Formula & Symmetry & Theory & Calculated VBM–CBM gap [eV] & experiment \\
\hline
indium gallium aluminum sulfide (In$_{2}$GaAlS$_{6}$) & P$\bar{6}$m2 & GW (G0W0@PBE) & 1.2 & - \\
H$_{2}$OF$_{3}$ & P2 & r2SCAN+rVV10 & 3.6 & - \\
magnesium oxide (MgO) & - & r2SCAN+D4 & 5.8 & band gap 7.8 eV (direct) \\
AgTe & P21/c & hybrid DFT (HSE06) & 0.9 & AgTe (orthorhombic, Pnma): band gap 0.73 eV \\
ytterbium beryllium fluoride (YbBeF$_{4}$) & I4$_{1}$/a & hybrid DFT (HSE06) & 3.4 & - \\
Ba4LaSbTe4 & I4/mmm & hybrid DFT (HSE06) & 0.7 & - \\
orthorhombic GeS & Pnma & hybrid DFT (HSE06) & 1.7 & band gap 1.56 eV (orthorhombic layered alpha-GeS, 300 K, optical absorption) \\
Sr3ZnTa2O9 & P-3m1 & hybrid DFT (HSE06) & 5.0 & - \\